Pt2AgAu (space group P4mm, #99) by r²SCAN → cell volume per atom 16.2 Å^3/atom
CsBeBr3 (space group R3m) by r2SCAN+rVV10 → cell volume per atom 32.8 Å^3/atom
BiSc2SbO6 (space group R3, #146) by r²SCAN → cell volume per atom 14.6 Å^3/atom
KBC (space group P-6m2, #187) by mBEEF → cell volume per atom 11.7 Å^3/atom
pyrite-type ruthenium diselenide by HSE06 → cell volume per atom 17.4 Å^3/atom [observed: volume 17.42 Å³/atom (diffraction)]
Cs4CaBr6 (space group R-3c, #167) by r2SCAN+rVV10 → cell volume per atom 41.1 Å^3/atom
WNi9Ga2 (space group P4/mmm) by r²SCAN → cell volume per atom 11.2 Å^3/atom
FeCoIn (space group I4mm, #107) by WC → cell volume per atom 13.9 Å^3/atom
K2NaRhF6 (space group Fm-3m) by r²SCAN → cell volume per atom 14.4 Å^3/atom [observed: volume 14.62 Å³/atom (diffraction)]
HfTa3Co2 (space group Fmm2, #42) by r²SCAN → cell volume per atom 15.8 Å^3/atom
beta-indium monoselenide (space group P63/mmc, #194), -0.5% uniaxial strain along [11-20] by r2SCAN+D4 → cell volume per atom 29.9 Å^3/atom
AlB4N5 (space group I-4, #82), +1.5% uniaxial strain along [001] by HSE06 → cell volume per atom 6.7 Å^3/atom
AgZn3ScSe5 (space group R3m) by r2SCAN+rVV10 → cell volume per atom 22.4 Å^3/atom
Y3ScS4 (space group Cmmm, #65) by r²SCAN → cell volume per atom 20.3 Å^3/atom
ordered GeCdS1.5Te0.5 (space group Cm, #8) by PBEsol → cell volume per atom 21.6 Å^3/atom
Na2AuCl (space group Fm-3m) by PBEsol → cell volume per atom 22.3 Å^3/atom
Bi2GaSbTe6 (space group P1, #1) by rVV10 → cell volume per atom 34.7 Å^3/atom
C17H22B10 (space group P-1, #2), at 0.5 GPa by PET-OMat-S+D3(BJ) (machine-learned potential) → cell volume per atom 8.8 Å^3/atom [observed: C17H22B10 (P-1) at ambient pressure: volume 9.63 Å³/atom (293 K, diffraction)]
Ti2NiAl9 (space group P-1, #2) by r²SCAN → cell volume per atom 15.3 Å^3/atom
ScPt6In (space group P4/mmm, #123) by HSE06 → cell volume per atom 15.9 Å^3/atom
Ba4Pd2Au (space group I-42d, #122) by r²SCAN → cell volume per atom 34.6 Å^3/atom
Cs3SnCl7 (space group P4/mbm, #127) by r2SCAN+rVV10 → cell volume per atom 33.0 Å^3/atom
K2TlY2ScS6 (space group C2/m, #12) by B3LYP → cell volume per atom 26.1 Å^3/atom
tricopper antimonide (space group I4/mmm, #139) by PBEsol → cell volume per atom 14.2 Å^3/atom
TlAu3O6 (space group C2/m, #12) by r2SCAN+rVV10 → cell volume per atom 14.1 Å^3/atom
Mn6GePo4 (space group P4/n, #85) by r2SCAN+rVV10 → cell volume per atom 26.2 Å^3/atom
Ni2RuPdAl4 (space group R-3m) by r²SCAN → cell volume per atom 12.8 Å^3/atom
La2MgZnSe5 (space group Cmc21, #36) by r²SCAN → cell volume per atom 24.5 Å^3/atom
B20 cobalt monosilicide by AM05 → cell volume per atom 10.5 Å^3/atom
Cr2ZrSbO8 (space group Cmmm, #65) by r2SCAN+U → cell volume per atom 11.0 Å^3/atom
InBAs2 (space group Cm, #8) by PET-OMAD-S (machine-learned potential) → cell volume per atom 20.4 Å^3/atom
CsY2TlSe4 (space group P-6m2, #187) by r²SCAN → cell volume per atom 30.8 Å^3/atom